Simulation summary

alpha-lanthanum scandium borate was studied in DFT-r2SCAN, where its c_v at 298 K equals 0.625 J g⁻¹ K⁻¹.

Within r2SCAN+rVV10, C₁₅H₁₄BrN₃O₂S in P1̄, triclinic is found to have a volume of 10 A^3/atom.

Within r2SCAN+rVV10, C₅H₅NO₃S in P2₁/c, monoclinic is found to have an average Bader charge of C of 0.19 e, an average Bader charge of H of 0.23 e, an average Bader charge of O of -1.40 e, an average Bader charge of N of -1.37 e and an average Bader charge of S of 3.46 e.

Within r2SCAN+rVV10 shifted to the HSE06 gap, InAlSe2 in Cm is found to have a 589 nm refractive index along an indicatrix axis inclined at 19° to a of 3.28, an index of refraction at 589 nm for light polarized 10° from the c-axis of 3.23 and a refractive index for 589 nm light polarised parallel to the b-axis of 3.29.

C₂H₆O₆ in P2₁/c, monoclinic was studied in PET-MAD-S 1.6+D3(BJ) (machine-learned potential) (remark: without LO-TO splitting), where its maximum zone-center phonon frequency (no LO-TO splitting) equals 3158 cm-1. As measured, it has a highest zone-centre phonon of 3498 cm⁻¹ (295 K, polarized infrared reflectance).

SnGeO₃ in R3̄, rhombohedral was studied in DFT (LDA), where its median energy of optical transitions equals 6.550 eV.

Within DFT-HSE06, MgMnInS4 in Imma is found to have a calculated E_g (one spin channel) of 2.49 eV.

nickel stannate in R3c, rhombohedral was studied in r2SCAN+U and HSE06, where its low-frequency dielectric constant equals 10. When NiSnO3 (phase not stated) is measured, the static permittivity is 10 (ceramic, 293 K, at 1 MHz).

A sheet of TeSe₂ in C2, monoclinic (1L) was studied in HSE06+D3, where its cleavage energy equals 0.2 J/m2.

Within DFT-r2SCAN, Al₈Fe₄Er in I4/mmm, tetragonal is found to have a volume of 14 A^3/atom.

Within DFT-r2SCAN, Bi₄PtRh₃ in P2/m, monoclinic is found to have an elastic constant C46 of -0.8 GPa.

CaGeIrO₆ in P3̄1c, trigonal was studied in DFT-HSE06, where its calculated E_g equals 1.7 eV.

Within MACE-MPA-0 (machine-learned potential), Ga₂CaAs₂O₇ in R32, rhombohedral is found to have a volume of 16 A^3/atom.

The (110) surface of Be2SeTe in I-42d (9.5 Å film) was studied in HSE03 (remark: doubtful: it includes the strain energy of another functional's geometry), where its E_surf equals 0.5 J/m2.

Al₃Rh₂Ru in P4/mmm, tetragonal was studied in optPBE-vdW, where its volume equals 14 A^3/atom.

PdNbTi₂ in P4/mmm, tetragonal was studied in DFT-r2SCAN, where its unscreened Drude plasma energy equals 5.09 eV, its lowest principal unscreened plasma frequency equals 4.00 eV, its energy of the lowest plasmon mode equals 10.67 eV, its plasmonic quality factor −ε_1/ε_2 at 633 nm equals 0.37, its solar absorptance of an opaque sample equals 35 % and its visible light transmittance of a 10 nm film equals 22 %.